First-principles data

Formula & Space group & System & experiment & Theory & Remark & Cell volume per atom [Å3/atom] \\
\hline
tetragonal Co-Pt-Ni-Al compound Co2Pt2NiAl & #99 & - & - & EAM (force field) & doubtful: it relaxed to a cell whose proportions differ from the given one's by over 8% & 13 \\
SiBi4Te7 & P-3m1 & -1.5% biaxial strain in the (0001) plane & - & r2SCAN+rVV10 & - & 33 \\
rhombohedral Ir-Cu compound Ir3Cu & #166 & - & - & r2SCAN & - & 14 \\
orthorhombic La-Zn-In compound La2Zn3In5 & #72 & - & - & r2SCAN & - & 24 \\
monoclinic Au-Cd-Ag compound Au7CdAg2 & #12 & - & - & N12 & - & 17 \\
rhombohedral Mg-Rh compound Mg7Rh & #166 & - & - & r2SCAN & - & 20 \\
monoclinic NaAlSi6O(CN2)4N6 & #4 & - & - & PBE0 & - & 13 \\
orthorhombic Ta-W-Nb compound TaWNb4 & #65 & - & - & HSE12s & - & 17 \\
β-KBiP2Se6 & - & - & volume = 27.13 Å³/atom (diffraction) & r2SCAN & - & 28 \\
Y3Sc2GaN6 & Cmmm & - & - & PBEsol & - & 13 \\
cubic Mg2GeO4 & #227 & ε_[001] = -1.5%, uniaxial & unstrained Mg2GeO4 (Fd-3m): volume = 10.01 Å³/atom (diffraction) & BLYP & - & 11 \\
ZrSe3 & Cmcm & - & ZrSe3 (P21/m): volume = 23.74 Å³/atom (diffraction) & r2SCAN+rVV10 & - & 24 \\
monoclinic lanthanum tin oxide La2Sn2O5 & #13 & - & - & r2SCAN+rVV10 & - & 18 \\
tetragonal Ga3BP4 & #115 & biaxially strained by +2.25% in the (001) plane & - & rSCAN & - & 18 \\
monoclinic BaSrGe4As4 & #10 & - & - & r2SCAN+rVV10 & - & 24 \\
monoclinic InSbS3 & #12 & - & - & r2SCAN+D3(BJ)-ATM & - & 25 \\
Al3As2Sb & I-4m2 & -3% biaxial strain in the (001) plane & - & PBEsol & - & 24 \\
anti-rutile Ti2N & - & biaxially strained by +2.4% in the (100) plane & unstrained Ti2N (P42/mnm): volume = 12.37 Å³/atom (diffraction) & rVV10 & - & 13 \\
Sr2PdSn3 & Cm & - & - & r2SCAN & - & 28 \\
Rb4PbO3 & Pbca & - & volume = 24.84 Å³/atom (diffraction) & r2SCAN & - & 25 \\
rhombohedral Rh-Pt compound RhPt & #166 & - & - & r2SCAN & - & 15 \\
TaNb2WSe8 & Pmm2 & - & - & r2SCAN+D3(BJ)-ATM & - & 22 \\
tetragonal yttrium zinc antimonide Y2ZnSb4 & #115 & - & - & PET-MAD-S 1.6 (machine-learned potential) & - & 26 \\
tetragonal Pd-Cu-Ag compound Pd4Cu3Ag & #123 & - & - & r2SCAN & - & 14 \\